Computed values

GaTe$_{2}$Y [R$\bar{3}$m]
functional: r²SCAN+rVV10
atomic volume: 30.7 Å³/atom

vanadium(V) oxide [P2$_{1}$/m]
functional: r²SCAN+D4
atomic volume: 12.3 Å³/atom
experiment: V2O5 (Pmmn): volume = 12.91 Å³/atom (diffraction)

Ge$_{2}$Mg [R$\bar{3}$m]
functional: GGA-PBEsol
atomic volume: 20.6 Å³/atom

V5Pd [C2/m], -1.5% biaxial strain in the (001) plane
functional: GGA-PBEsol
atomic volume: 13.0 Å³/atom